Simulation summary

Li2MgFeO4 (P2/c); r2SCAN+U; volume 8.8 Å³/atom
Ni2Ge (P-62m); DFT (r2SCAN); volume 11.7 Å³/atom
CrN (P63/mmc); DFT-PBEsol; volume 7.8 Å³/atom; vs measured: CrN (Fm-3m): volume 8.92 Å³/atom (diffraction)
Ba3OS2 (P-3m1); DFT (LDA); volume 26.7 Å³/atom
InGaAs2 (I-42d); PET-OMAD-S (machine-learned potential); volume 25.3 Å³/atom
Zr2PdSi2 (Immm); r2SCAN+SOC; volume 17.0 Å³/atom
SnS2 (R-3m); PET-MAD-S 1.6+D3(BJ) (machine-learned potential); volume 22.9 Å³/atom
Gd4Cr4O11 (P1); r2SCAN+U; volume 11.8 Å³/atom
KNaCa2Bi2 (P4mm); r2SCAN+rVV10; volume 38.0 Å³/atom
ScZr2PdCu2Al3 (Amm2); hybrid DFT (HSE06); volume 17.0 Å³/atom
ScHfTi2Sb2 (I4mm); rev-vdW-DF2; volume 20.3 Å³/atom
La2Pd4Sb2AsP (P-4m2), 1 + 1 superlattice; PET-OMat-S (machine-learned potential); volume 21.2 Å³/atom
C10H12As2O4 (P-1); BEEF-vdW; volume 12.5 Å³/atom
Ca2Fe12P7 (Pm); DFT (r2SCAN); volume 13.0 Å³/atom
Ti2TaMoNi2 (P4mm); DFT (r2SCAN); volume 14.5 Å³/atom
Hf4ZrMn5 (P4/mmm); DFT (r2SCAN); volume 18.0 Å³/atom
HgIn2O4 (Fd-3m); hybrid DFT (HSE06); volume 14.2 Å³/atom
WMo6 (R-3m); DFT (r2SCAN); volume 15.7 Å³/atom
C16H18Cu3N2O18P4 (P-1); r2SCAN+rVV10; volume 9.7 Å³/atom; vs measured: volume 10.15 Å³/atom (295 K, diffraction)
ScIn3S6 (P21/m); DFT (r2SCAN); volume 21.0 Å³/atom
Y2Co12B7 (P-6); DFT (r2SCAN); volume 9.8 Å³/atom
Li4Ni3Ti3Sb2O16 (P1); r2SCAN+U; volume 10.8 Å³/atom
Pb4GeS3Se2 (I4mm); DFT (r2SCAN); volume 27.0 Å³/atom
Mn3As7 (Im-3m); DFT (r2SCAN); volume 15.9 Å³/atom